DFT results

| formula | space group | functional | result | measured |
|---|---|---|---|---|
| Be8Na6O11 | No. 2 | r²SCAN | C24 8.6 GPa; C25 0.5 GPa; C26 -37.5 GPa; C34 16.9 GPa; C35 34.2 GPa; C36 3.4 GPa | - |
| In2ZnSe4 | No. 156 | HSE06 | calculated minimum direct energy gap 0.70 eV; calculated band gap with SOC 0.58 eV; calculated E_g^dir (with SOC) 0.58 eV | In2ZnSe4 (I-4): band gap = 1.82 eV; In2ZnSe4 (phase not stated): smallest direct gap = 2.0 eV |